Task: estimate the a hybrid's calculation of manganese's light (HSE06 ΔSCF on r2SCAN+U's structure, scaled to measurement) result for monoclinic WMgPbCaO<sub>6</sub> (P2<sub>1</sub>).
Answer: energy of Mn²⁺'s emission 1.58 eV

Q: What does r²SCAN give for orthorhombic VAgCaO<sub>4</sub> (Pnma) (at 300 K)?
A: The frequency below which heat is carried in 100 nm grains (50%) is 78 cm-1 and the frequency below which heat is carried in 100 nm grains (90%) is 262 cm-1.